When Pt4AgCuIn2 (P4/mmm) is calculated with PW91 (remark: doubtful: it includes the strain energy of another functional's geometry), the formation energy is -0.27 eV atom⁻¹.

When V2BeH6 (Immm) is calculated with r2SCAN, the largest local moment is 0.84 Bohr magnetons, the magnetization is 0.00 T, the modulus of the electron spin polarization P(E$_{F}$) is 0.0 % and the E(lowest non-FM order) − E(FM) is -15 meV per magnetic atom.

When TlAl$_{2}$AsO$_{6}$ (P$\bar{3}$) is calculated with r²SCAN+rVV10, the V/N is 12.1 Å³ per atom.

We ran LDA on W (Im-3m) and found that its V/N is 15.4 Å³ per atom. Measurements on it find a volume of 15.85 Å³/atom (diffraction).

When Al$_{4}$As$_{3}$N (P$\bar{4}$3m) is calculated with LDA (remark: doubtful), the DOS within ~0.4 eV of E$_{F}$ is 0.073 states/eV per atom.

We ran r²SCAN+rVV10 on AgAu$_{4}$I$_{5}$ (P$\bar{4}$2$_{1}$m) and found that its calculated density is 7.98 g/cm³, its energy relative to competing phases is 14 meV/atom and its cohesive energy is 2.64 eV atom⁻¹.

When CrW (Pm$\bar{3}$m) is calculated with PBE, the DOS within ~0.4 eV of E$_{F}$ is 0.563 states/eV per atom and the alloy formation energy referenced to the Im$\bar{3}$m phases of chromium and tungsten is 22.71 meV/atom.

When cubic antiperovskite K$_{3}$OI is calculated with HSE06, the theoretical min. direct gap is 2.341 eV.

We ran PBE force theorem on Mn$_{2}$Rh$_{4}$AlGe (P4/nmm) (transition: Curie) and found that its paramagnetic Curie temperature θ$_{p}$ (force theorem) is 611 K, its magnon bandwidth from the magnetic force theorem is 85 meV and its coefficient D of the long-wavelength magnon dispersion ħω ≈ Dq² from the force theorem is 351 meV Å².

When Mg$_{2}$GaSbO$_{6}$ (R3) is calculated with r²SCAN+rVV10, the energy relative to competing phases is 26 meV/atom.

When GeSi$_{3}$ (P3m1) is calculated with GFN1-xTB (tight binding), the V/N is 22.6 Å³ per atom.

When a (001) slab of SrThPt$_{2}$ (Pmmn) is calculated with r²SCAN+rVV10, the vacuum work function is 2.50 eV.

When YGa$_{2}$ (P6/mmm) (-0.75% (11$\bar{2}$0) biaxial strain) is calculated with PBEsol, the min. optical phonon freq. at Γ (imag. as negative) is 37.42 cm^-1.

We ran r²SCAN+rVV10 on BiBO3 (P6322) and found that its V/N is 13.0 Å³ per atom. In experiments on BiBO3 (P21/c), the volume is 13.07 Å³/atom (diffraction).

When Ra$_{9}$Pr$_{4}$W$_{11}$O$_{48}$ (P$\bar{4}$) is calculated with r2SCAN, the shear elastic modulus is 26 GPa and the elastic modulus is 70 GPa.

We ran PET-MAD-S 1.6+D3(BJ) (machine-learned potential) on a nanosheet of ZrS$_{2}$ (untwisted bilayer, S over a subsurface S site of the other layer) and found that its binding energy per unit area between the two layers is 0.339 J/m^2.

We ran r2SCAN on BaLaSbO$_{4}$ (I4mm) and found that its V/N is 18.4 Å³ per atom.

We ran a Pourbaix diagram (r²SCAN, with tabulated energies of ions and oxides) on PtAu$_{2}$Al$_{6}$ (Immm) (pH: 7) and found that its aqueous decomposition free energy ΔG$_{pbx}$ at 1.23 V and pH 7 is 4.94 eV atom⁻¹, its fraction of atoms, not counting oxygen and hydrogen, that pass into solution or the gas phase at pH 7 and a potential of 1.23 V is 0.0 % and its Pilling–Bedworth ratio for the O-containing solids formed at pH 7 and 1.23 V is 2.0.

When a nanosheet of ε-MoO$_{3}$ (2-layer-thick film) is calculated with rev-vdW-DF2, the cleavage energy is 0.28 J/m^2.

We ran r2SCAN on Ta4CoP (P4/mcc) and found that its formation energy is -0.48 eV atom⁻¹.

When Na$_{3}$Bi$_{3}$O$_{8}$ (P2/m) is calculated with r²SCAN+D3, the theoretical band gap is 1.62 eV.

When Cs2CrCl4 (Cmce) is calculated with PBE, the largest local moment is 3.39 Bohr magnetons, the magnetization is 0.20 T and the E(lowest non-FM order) − E(FM) is 0.0 meV per magnetic atom.

When Sr$_{2}$Ta$_{2}$Mo$_{2}$O$_{13}$ (Fmm2) is calculated with r2SCAN, the calculated density is 6.20 g/cm³, the energy relative to competing phases is 115 meV/atom and the cohesive energy is 6.34 eV atom⁻¹.

We ran r²SCAN+rVV10 on Rb2CuTaSe4 (Fddd) and found that its V/N is 30.2 Å³ per atom. In experiments on Rb2CuTaSe4 (Fddd), the volume is 31.01 Å³/atom (diffraction).

When WMo$_{3}$ (P2/m) is calculated with EAM (force field) (remark: without LO-TO splitting), the highest optical phonon frequency at Γ is 279 cm^-1.

We ran LDA on ZrRuNiSi$_{2}$ (I$\bar{4}$m2) and found that its V/N is 14.0 Å³ per atom.

We ran the learned potential PET-OMATPES, at its own relaxed structure and not DFT's on UVReB6 (Imm2) and found that its MLIP-relaxed volume is 9.75 Å³ per atom, its formation energy ΔE$_{f}$ with structures relaxed and evaluated by a machine-learned interatomic potential is -0.580 eV atom⁻¹ and its formation energy with respect to competing phases, with relaxations and energies from the same ML interatomic potential is 66 meV/atom.

We ran QSGW with the vertex on rock-salt AgCl and found that its E$_{g}$^dir (QSGW + vertex) is 5.08 eV. Experiment gives it a smallest direct gap of 5.1 eV (roughly, at an unstated temperature, from the absorption edge).

We ran r²SCAN+U on Na$_{2}$Ni$_{3}$(PO$_{4}$)$_{2}$(OH)$_{2}$ (C2/m) and found that its net spin moment is 0.00 μB/atom.

When CrSBr (Pmmn) is calculated with PBEsol+DMFT at 600 K, the magnetic-ion contribution to the states at the poorer edge of the DMFT gap (0 if there is no gap or a wide band sets it) is 64 % and the mean long-time local moment on chromium in dynamical mean-field theory is 3.1 Bohr magnetons.

We ran HSE06 on fluorite-type SrCl$_{2}$ and found that its theoretical band gap is 6.67 eV. Experiment gives it a band gap of 7.5 eV (Cl K and L2).

When ScVNi$_{2}$Ge$_{2}$ (P$\bar{4}$m2) is calculated with r2SCAN, the V/N is 15.1 Å³ per atom.